1. indium gallium aluminum antimonide In<sub>2</sub>GaAl<sub>3</sub>Sb<sub>6</sub> (C222, #21): GW (G₀W₀@r2SCAN) theoretical smallest direct gap 1.328 eV
2. SrCuAgGeS<sub>3</sub>Se (P1, #1): HSE06 (remark: doubtful: this method may have relaxed the cell to another structure than the given one) theoretical smallest direct gap 2.144 eV
3. In3Ga3Se4Te2 (Cm): PBE0+SOC theoretical smallest direct gap 1.706 eV
4. InGaSe<sub>2</sub>I<sub>2</sub> (Cm, #8), +1.5% biaxial strain in the (010) plane: r2SCAN+D3(BJ) theoretical smallest direct gap 1.521 eV
5. InAlPAs (R3m, #160), +1% biaxial strain in the (0001) plane, other dimensions held: DSH theoretical smallest direct gap 1.989 eV
6. Ag<sub>2</sub>InGaSe<sub>2</sub>Te<sub>2</sub> (C2, #5), (100) facet, 15.6 Å film: HSE06 theoretical smallest direct gap 0.941 eV
7. ordered Cd<sub>0.8</sub>Zn<sub>0.2</sub>Se (I-4, #82), -3.6% biaxial strain in the (001) plane, other dimensions held: GLLB-SC theoretical smallest direct gap 1.646 eV
8. NaAg3SiSe4 (P-43m): evGW0@r2SCAN theoretical smallest direct gap 1.935 eV
9. NaCl2F (P4/mmm): DD-r2SCANH theoretical smallest direct gap 5.165 eV
10. indium gallium aluminum arsenide In<sub>2</sub>GaAl<sub>2</sub>As<sub>5</sub> (I-4m2, #119): optB88-vdW theoretical smallest direct gap 0.265 eV
11. MgTe (magnesium telluride) (R3m, #160), +0.5% biaxial strain in the (0001) plane: PBEsol theoretical smallest direct gap 2.310 eV [observed: unstrained MgTe (F-43m): band gap = 3.5 eV (quoted in the Experimental column of Table 1)]
12. magnesium indium aluminum oxide MgInAlO<sub>4</sub> (R3m, #160), -1% uniaxial strain along [0001]: PBEsol theoretical smallest direct gap 2.834 eV
13. Cd<sub>2</sub>Zn<sub>4</sub>STe<sub>2</sub>Se<sub>3</sub> (Cm, #8), -3% biaxial strain in the (001) plane: B1WC theoretical smallest direct gap 1.653 eV
14. In<sub>3</sub>PS<sub>3</sub> (Cm, #8): M06-SX theoretical smallest direct gap 1.790 eV
15. gallium aluminum nitride Ga<sub>2</sub>AlN<sub>3</sub> (P3m1, #156), +1% uniaxial strain along [0001]: WC theoretical smallest direct gap 2.276 eV [observed: Ga2AlN3 (alloy, P63mc): band gap = 4.09 eV (film, photoluminescence peak)]
16. ScSH (P-6m2, #187): PBE0 theoretical smallest direct gap 2.396 eV
17. BSH (P21/m), on the lattice of BSF: rev-vdW-DF2 theoretical smallest direct gap 3.367 eV
18. GaAl<sub>5</sub>P<sub>3</sub>Sb<sub>3</sub> (Pmm2, #25): HSE06 theoretical smallest direct gap 0.806 eV
19. CH<sub>4</sub>N<sub>2</sub>Se (P-42<sub>1</sub>m, #113): HSE12s theoretical smallest direct gap 4.722 eV
20. K2HgSe2 (C2/m): HSE06 theoretical smallest direct gap 2.621 eV, m<sub>h</sub>* (harmonic average over directions) 1.041 m₀
21. Cs<sub>2</sub>BaCl<sub>2</sub>Br<sub>2</sub> (I4/mmm, #139): PBEsol theoretical smallest direct gap 4.276 eV
22. CaAg<sub>2</sub>GeS<sub>4</sub> (I222, #23): evGW0@r2SCAN theoretical smallest direct gap 2.202 eV
23. weberite strontium pyroantimonate: DD-RSH-CAM theoretical smallest direct gap 5.515 eV
24. HgSiF<sub>6</sub> (mercuric hexafluorosilicate) (R-3, #148): vdW-DF2 theoretical smallest direct gap 2.950 eV
25. barium strontium hafnium oxide Ba<sub>3</sub>SrHf<sub>4</sub>O<sub>12</sub> (Amm2, #38), +2.4% biaxial strain in the (001) plane: HSE06 theoretical smallest direct gap 5.079 eV
26. ordered ZnSe<sub>0.5</sub>Te<sub>0.5</sub> (R3m, #160): HSE06 theoretical smallest direct gap 1.472 eV [observed: ZnSe0.5Te0.5 (alloy, F-43m): band gap = 2.3 eV]
27. ZrS<sub>2</sub>I<sub>2</sub> (P-1, #2): HISS theoretical smallest direct gap 2.549 eV
28. gold rhodium selenide AuRhSe<sub>2</sub> (P6<sub>3</sub>/mmc, #194), +2.25% shear strain between [0001] and [11-20]: HSE06 theoretical smallest direct gap 1.653 eV, ΔE vs. the undeformed cell 0.540 meV/atom, shear stress component 0.340 GPa
29. lanthanum copper zirconium sulfide La<sub>3</sub>CuZrS<sub>7</sub> (P6<sub>3</sub>, #173): r2SCAN+SOC theoretical smallest direct gap 2.227 eV
30. AsF<sub>4</sub> (P1, #1): HSE06+D3(BJ) theoretical smallest direct gap 7.102 eV
31. GeS<sub>2</sub> (germanium(IV) sulfide) (Pnnm, #58), on the lattice of PbS2: r2SCANh theoretical smallest direct gap 1.254 eV
32. tetragonal CHN (I4mm), at 1.5 GPa: HSE06+D3 theoretical smallest direct gap 8.295 eV